Computed values

Formula  Symmetry  Case  measured  Functional  Mean atomic volume [Å³/atom]
HfRu3  Pm-3m  -  -  LAK  16
EuMg<sub>2</sub>  No. 191  -  EuMg2 (P63/mmc): volume = 30.59 Å³/atom (diffraction)  PBE  29
cristobalite-type BPO<sub>4</sub>  -  under an applied pressure of 16 GPa  BPO4 (I-4) at ambient pressure: volume = 10.38 Å³/atom (diffraction)  PBEsol  9
KLaO<sub>2</sub>  No. 129  -  KLaO2 (R-3m): volume = 18.49 Å³/atom (diffraction)  r2SCAN+rVV10  23
CeRh<sub>2</sub>P<sub>2</sub>  No. 129  -  -  r2SCAN  16
VSbO<sub>4</sub>  No. 109  -  -  r2SCAN+rVV10  11
AgAlGeSe<sub>4</sub>  No. 82  -  -  r2SCAN+rVV10  25
Tl<sub>2</sub>AgBSe<sub>4</sub>  No. 2  -  -  r2SCAN+rVV10  26
GaV2O4  I41md  -  -  r2SCAN+U  10
YThB<sub>2</sub>N<sub>2</sub>  No. 51  -  -  r2SCAN  13
BaCrO<sub>3</sub>Cl<sub>2</sub>  No. 1  -  -  r2SCAN+rVV10  21
Nb3MoRu5Co3  Pmm2  -1% uniaxial strain along [001]  -  PBE  14
NiGa<sub>2</sub>  No. 164  -  -  MACE-MPA-0 (machine-learned potential)  15
Mg<sub>2</sub>FeOsO<sub>6</sub>  No. 146  -  -  r2SCAN+U  10
GdRh<sub>2</sub>GeSi  No. 107  -  -  PBE  17
Ge  No. 187  without spin polarization  Ge (Fd-3m): volume = 22.63 Å³/atom (diffraction)  r2SCAN  23
TiW2  I4/mmm  -  -  PET-OMat-S (machine-learned potential)  16
Cs<sub>4</sub>Ni<sub>3</sub>AlO<sub>8</sub>  No. 81  -  -  r2SCAN  17
SrSi<sub>2</sub>  No. 191  -  SrSi2 (P4332): volume = 23.26 Å³/atom (diffraction)  r2SCAN  23
UTcB4  Cmmm  -  -  r2SCAN  10
LiAuCl<sub>2</sub>  No. 166  -  -  r2SCAN+rVV10  21
half-Heusler TiNiSn  -  -  volume = 17.47 Å³/atom (diffraction)  PBE  18
Pt<sub>2</sub>Ga<sub>2</sub>Sn  No. 164  -  -  PBEsol  18
Ba2PbB6O12  R-3c  -  -  r2SCAN  13